At the DFT-r2SCAN level, monoclinic MoBa₂O₃F₄ (Cc) (remark: signs depend on the cell's orientation) shows an electronic contribution to the electro-optic coefficient r33 of 1.69 pm/V, an electronic contribution to the electro-optic coefficient r31 of -0.95 pm/V, an electronic contribution to the electro-optic coefficient r51 of 0.38 pm/V, an electronic contribution to the electro-optic coefficient r53 of -0.87 pm/V, an electronic contribution to the electro-optic coefficient r23 of 0.61 pm/V and an electronic contribution to the electro-optic coefficient r21 of -0.31 pm/V.

At the DFT-r2SCAN level, orthorhombic In₂PdLa₅ (Pbam) shows a stiffness matrix element C11 of 30.0 GPa, a stiffness matrix element C12 of 36.2 GPa, a stiffness matrix element C13 of 39.2 GPa, a stiffness matrix element C22 of 76.1 GPa, a stiffness matrix element C23 of 37.7 GPa and a stiffness matrix element C33 of 79.2 GPa.

At the HSE06 + spin-orbit coupling level, hexagonal ordered W₀.₅Mo₀.₅S₂ (P6̄m2) shows an undoped electrical conductivity over relaxation time at 900 K of 0.0020 ×10¹⁸ per Ω m s.

According to r2SCAN+U, BaMgNi3O8 (R-3m) has a formation energy per atom of -1.53 eV atom⁻¹.

According to r2SCAN+rVV10, Rb3Np3ZrS8 (R-3m) has an avg. Bader charge (Rb) of 0.81 e, an avg. Bader charge (Np) of 1.88 e, an avg. Bader charge (Zr) of 2.19 e and an avg. Bader charge (S) of -1.28 e.

According to DFT-r2SCAN, monoclinic Al₂MgGeO₆ (C2/c) has a number of 3p electrons per aluminum atom in filled states of 0.7, an occupied Al 3p band centre relative to the VBM of -3.83 eV, a number of 4s electrons per germanium atom in filled states of 0.6, an occupied Ge 4s band centre relative to the VBM of -7.78 eV, a number of 4p electrons per germanium atom in filled states of 1.0 and an occupied Ge 4p band centre relative to the VBM of -4.75 eV.

According to r2SCAN+U, rhombohedral VScO₃ (R3̄) has a Curie-Weiss temperature θCW of 55 K.

Experiment gives YTaO4 (P2/c) a Young's modulus of 182 GPa (film, nanoindentation). At the DFT-PBEsol level, YTaO4 (I41md) shows a mh* (harmonic average over directions) of 2.129 m_e, a G_VRH of 62.83 GPa, a VRH Young's modulus of 169.8 GPa, an elastic modulus C11 of 397.7 GPa and an elastic modulus C12 of 19.02 GPa.

According to DFT-PBEsol, tetragonal AuCs₅S₂Se (P4/mmm) has an average ε∞ of 3.467 and a mean long-wavelength refractive index of 1.862.

According to DFT-r2SCAN, MgGa10O16 (R3m) has a shear modulus G of 80 GPa and a modulus of elasticity in tension of 211 GPa.

According to DFT-r2SCAN, tetragonal AlCo₄Fe₃ (P4/mmm) has a bulk modulus B0 of 203 GPa.

According to r2SCAN with HSE06 band edges, interstitial S in Sc2SeS2 (Immm) has a number of singly occupied orbitals in the +1 charge state of 1, a number of singly occupied orbitals in the 0 charge state of 0.00 and a number of singly occupied orbitals in the -1 charge state of 1.

According to DFT-r2SCAN, orthorhombic Al₅Ru₆Zr (Immm) (remark: metallic, and in good metals electrons carry most of the heat) has a K/μ of 2.06, a speed of sound (longitudinal) of 6.53 km/s, a sound velocity vT (shear mode) of 3.54 km/s, a Debye velocity of 3.96 km/s, a Debye temperature TD of 489 K and a minimum lattice contribution to the thermal conductivity of 1.3 W m⁻¹ K⁻¹.

At the rVV10+U level, triclinic Sn₂Zn₂Ag₄S₂Te₅I (P1) (near pair) (remark: doubtful: it includes the strain energy of another functional's geometry) shows a defect–defect interaction energy (negative if attractive) of -0.255 eV.

At the r2SCAN+U level, hexagonal perovskite WCr₂Ba₃O₉ (calculated at 300 K) shows a κL along a of 6.2 W m⁻¹ K⁻¹, a κL along b of 6.2 W m⁻¹ K⁻¹ and a lattice thermal conductivity κl in the c direction of 7.1 W m⁻¹ K⁻¹.

According to DFT-r2SCAN, CdZnS2 (P3m1) has a Fröhlich polaron constant α of conduction electrons of 0.564, an e⁻ polaron binding energy of 22 meV, an electron polaron effective mass of 0.20 m_e, an αh of 1.27, a polaron binding energy Ep (holes) of 50 meV and a polaron mass for holes of 1.4 m_e.